Simulation summary

Compound	Symmetry	System	Theory	Remark	Result	observed
manganese dioxide	Fd$\bar{3}$m	-	r2SCAN+U	-	single-axis rms displacement u$_{rms}$ (Mn, 298 K) 0.059 Å; single-axis rms displacement u$_{rms}$ (O, 298 K) 0.069 Å	-
FrAmTe4	P4/nbm	-	r2SCAN+rVV10	-	partial DOS of Am 6d states at E$_F$ per eV and Am atom 0.16; partial DOS of Am 5f states at E$_F$ per eV and Am atom 1.72; partial DOS of Te 5s states at E$_F$ per eV and Te atom 0.004; partial DOS of Te 5p states at E$_F$ per eV and Te atom 0.24	-
NbPd$_2$Pt$_3$	P2$_1$/m	-	r2SCAN meta-GGA	-	formation energy from the elements -0.5 eV atom⁻¹	-
YV$_2$Al$_4$	I4/mmm	-	r2SCAN meta-GGA	-	formation energy from the elements -0.4 eV atom⁻¹	-
germanium(IV) sulfide	I$\bar{4}$2d	-	r2SCAN meta-GGA	-	mean atomic volume 24 Å^3/atom	volume 22.88 Å³/atom (diffraction)
C16H14Cl2N2O2	P-1	-	r2SCAN+rVV10 shifted to the HSE06 gap	-	computed absorption onset energy minus bandgap 0.10 eV; direct absorption onset at α = 10 μm⁻¹ 2.76 eV; linear absorption coefficient (direct transitions, 589 nm) 0.00 per μm; ideal solar cell efficiency for a 0.5 μm thick absorber with direct absorption only 6.6 %	-
Ag3VTe4	Pmn21	Br substituting for Te (site 3 of 3), 1 in 16	HSE06 hybrid DFT	doubtful: it includes the strain energy of another functional's geometry	energy of substitution -1.4 eV	-
TiNbAu	P4/nmm	at 8 GPa	r2SCAN meta-GGA	-	lowest zone-centre optic mode frequency (negative when imaginary) 87.22 cm^-1	-
Ca$_5$PdCu$_4$	P4/mmm	-	DFT-LDA	-	mean atomic volume 20 Å^3/atom	-
CsTcF$_5$	Imma	-	r2SCAN meta-GGA	-	energy above the convex hull 39 meV/atom; cohesive energy 4.31 eV atom⁻¹; density 3.86 g/cm³	-
Zn$_2$Ga$_5$Sn	Immm	-	r2SCAN meta-GGA	-	N(E$_F$) 0.35 per eV per atom	-
Mg$_6$Ir$_5$Cu	Cmmm	-	r2SCAN meta-GGA	-	absorption cross section per unit volume of a small sphere in water from 400 to 700 nm 23 μm²/μm³; absorption cross section per unit volume of a small sphere in water from 700 to 1350 nm 4.4 μm²/μm³	-